| crystal | symmetry | system | method | remark | result | lab value |
|---|---|---|---|---|---|---|
| As2Ba2Ge | P21/c | - | derived from AMSET without the carriers' screening of phonons (r2SCAN's bands fitted to HSE06's, with spin-orbit coupling), and from the phonons' Boltzmann equation (r2SCAN+rVV10) | - | peak figure of merit with holes at 900 K for the lattice scaled from 300 K 0.53 | - |
| PtRbS3U | Cmcm | - | DFT-r2SCAN | - | net moment 0.23 μB/atom | - |
| α-Co2O4Si | - | - | optB88-vdW | in its own antiferromagnetic order | net moment 0.00 μB/atom | - |
| PtSi3Sr | I4mm | - | PBEsol with spin–orbit coupling | - | plasma energy 4.5 eV; root mean square Fermi speed 0.68 ×10⁶ m/s; states of both spins at Fermi level 0.30 per eV per atom; electron phonon coupling lambda 0.42; transport electron phonon coupling 0.41; phonon energy below which half of the transport coupling lies 24 meV | - |
| AuBaZn2 | R3m | - | DFT-PBEsol | - | energy of formation -0.38 eV/atom | - |
| BiCa2F | P21/c | Sn_Bi defect, at the chemical potential limit most favorable to the defect | r2SCAN+rVV10 with HSE06 band edges | further charges may be stable | formation energy with Fermi level at valence band top (charge +1) 0.81 eV; formation energy with Fermi level at valence band top (charge 0) 0.54 eV; formation energy with Fermi level at valence band top (charge -1) 1.12 eV | - |
| delafossite CuLaO2 | - | +1.2% (0001) biaxial strain | PET-OMAD-S (machine-learned potential) | - | volume 18.2 Å³/atom | unstrained CuLaO2 (R-3m): volume 18.10 Å³/atom (diffraction) |
| S6TiZr | Pm | - | r2SCAN+rVV10 | - | rms displacement along one axis at 298 K (Zr) 0.079 Å; rms displacement along one axis at 298 K (Ti) 0.085 Å; rms displacement along one axis at 298 K (S) 0.100 Å | - |
| Au3Mn | P63/mmc | - | DFT-r2SCAN | - | states at the Fermi level per eV per atom of its element (Mn 3d) 0.29; states at the Fermi level per eV per atom of its element (Au 5d) 0.086 | - |
| PSU | P4/nmm | neutral V_S defect, 24-atom cell, μ_i = μ_i(pure element) | SevenNet-l3i5 (machine-learned potential) | - | defect formation energy 4.06 eV | - |
| Cu2HgSiSe3S | Cm | electrons | HSE06 with spin–orbit coupling | - | highest power factor over relaxation time (300 K) 3.2 ×10¹⁰ W/(m K² s); highest power factor over relaxation time (600 K) 12 ×10¹⁰ W/(m K² s); highest power factor over relaxation time (900 K) 24 ×10¹⁰ W/(m K² s) | - |
| AlCrF6 | R-3 | - | r2SCAN+U | - | hole mass (in the ab plane) 6.8 m_e; hole mass (along c) 5.3 m_e | - |
| AlBr5K2 | I4mm | - | r2SCAN+rVV10 | - | volume 33.5 Å³/atom | - |
| Ag2GeS2Te | Cmc21 | +1.5% [010]/[001] shear strain | DFT-HSE06 | - | lowest optical phonon at the zone centre (negative if imaginary) 29.58 cm⁻¹ | - |
| C18H8N4Te2 | C2/m | - | BEEF-vdW | doubtful: it includes the strain energy of another functional's geometry | energy of formation 0.14 eV/atom | - |
| Ru (11-20)/single-layer phosphorene junction | - | - | r2SCAN+rVV10 | the sheet didn't stay whole | unrelaxed work of separation 6.34 J/m²; spacing 1.49 Å; work function of the contact 4.43 eV | - |
| HfNiP2 | P4/nmm | - | DFT-r2SCAN | - | energy of formation -0.94 eV/atom | - |
| C5H6AgNO3 | P21/c | - | r2SCAN+rVV10 | - | shear modulus 7.7 GPa; Young's modulus 20.3 GPa; Poisson ratio 0.32; density 2.69 g/cm³; hydrostatic bulk modulus 15.9 GPa; universal anisotropy index 3.7 | - |
| AsOYZn | P4/nmm | - | DFT-r2SCAN | doubtful: two programs disagree under PBEsol | lattice thermal conductivity along the c axis at 300 K 3.030 W/(m K) | - |
| AsBaISr | R3m | +0.8% (11-20) biaxial strain | DFT-PBEsol | - | lowest optical phonon at the zone centre (negative if imaginary) 53.28 cm⁻¹ | - |
| Cl6GaLiNp | P42nm | Np-237 Moessbauer spectrometry | DFT-r2SCAN | - | isomer shift against NpAl2 (Np) -3 mm/s | - |
| Al7Cr2Zn2 | C2/m | - | DFT-r2SCAN | - | field gradient Vzz (Cr) 1.73 ×10²¹ V/m²; field gradient's asymmetry (Cr) 0.35; quadrupole coupling size (Cr) 6.29 MHz; highest NQR line (Cr) 3.21 MHz; field gradient Vzz (Zn) 5.27 ×10²¹ V/m²; field gradient's asymmetry (Zn) 0.35 | - |
| Ba5Bi2O2 | P4/mmm | - | HSE06 with spin–orbit coupling | - | undoped conductivity over relaxation time (300 K) 0.031 ×10¹⁸ per Ω m s; undoped conductivity over relaxation time (600 K) 0.39 ×10¹⁸ per Ω m s; undoped conductivity over relaxation time (900 K) 1.2 ×10¹⁸ per Ω m s | - |
| In2P4SnZn | I-42m | p-type transport | r2SCAN with spin–orbit coupling | - | highest power factor over relaxation time (300 K) 14 ×10¹⁰ W/(m K² s); highest power factor over relaxation time (600 K) 42 ×10¹⁰ W/(m K² s); highest power factor over relaxation time (900 K) 75 ×10¹⁰ W/(m K² s) | - |